Q: What does PBEsol, Reuss's bound at 300 K give for Zr$_2$RuSi$_2$ [C2/m, #12]?
A: The Reuss-averaged bulk modulus at 300 K (PBEsol) is 166.7 GPa.

Task: estimate the PBEsol, Reuss's bound at 300 K result for half-Heusler TaRuSb.
Answer: Reuss-averaged bulk modulus at 300 K (PBEsol) 189 GPa

Task: estimate the PBEsol, Reuss's bound at 300 K result for Y2PdAg2 [I4/mmm].
Answer: Reuss-averaged bulk modulus at 300 K (PBEsol) 88 GPa

Task: estimate the PBEsol, Reuss's bound at 300 K result for MoAl$_5$ [P6$_3$22, #182].
Answer: Reuss-averaged bulk modulus at 300 K (PBEsol) 120.9 GPa

Q: What does PBEsol, Reuss's bound at 300 K give for beta-LiPb?
A: The Reuss-averaged bulk modulus at 300 K (PBEsol) is 32.3 GPa.

Task: estimate the PBEsol, Reuss's bound at 300 K result for Ho2AlGe2 [Immm].
Answer: Reuss-averaged bulk modulus at 300 K (PBEsol) 84.6 GPa

Q: What does PBEsol, Reuss's bound at 300 K give for LaFe$_4$P$_{12}$ [Im-3, #204]?
A: The Reuss-averaged bulk modulus at 300 K (PBEsol) is 166.3 GPa.
Experiment gives it a bulk modulus of 150 GPa (powder, high-pressure synchrotron XRD).

Task: estimate the PBEsol, Reuss's bound at 300 K result for LiTb$_2$CdPb$_2$ [P3m1, #156].
Answer: Reuss-averaged bulk modulus at 300 K (PBEsol) 53.8 GPa

Q: What does PBEsol, Reuss's bound at 300 K give for BaAu4Sn12 [Im-3]?
A: The Reuss-averaged bulk modulus at 300 K (PBEsol) is 65 GPa.